Calculated properties

Formula & Symmetry & Method & ΔV$_{ZP}$/V$_{static}$ [% of volume] & 300 K volume [Å³ per atom] & Crystal density (300 K) [g cm⁻³] & Static-lattice bulk modulus [GPa] & Bulk modulus K at T = 0 K [GPa] & Bulk modulus K at T = 300 K [GPa] & observed \\
\hline
V$_{3}$SiC & Cmcm & DFT-r2SCAN & 0.62 & 11.56 & 5.54 & 226 & 221 & 218 & - \\
anti-rutile dititanium nitride & - & DFT-r2SCAN & 0.64 & 12.38 & 4.91 & 216 & 211 & 209 & volume = 12.37 Å³/atom (diffraction), density = 4.913 g/cm³ (X-ray density) \\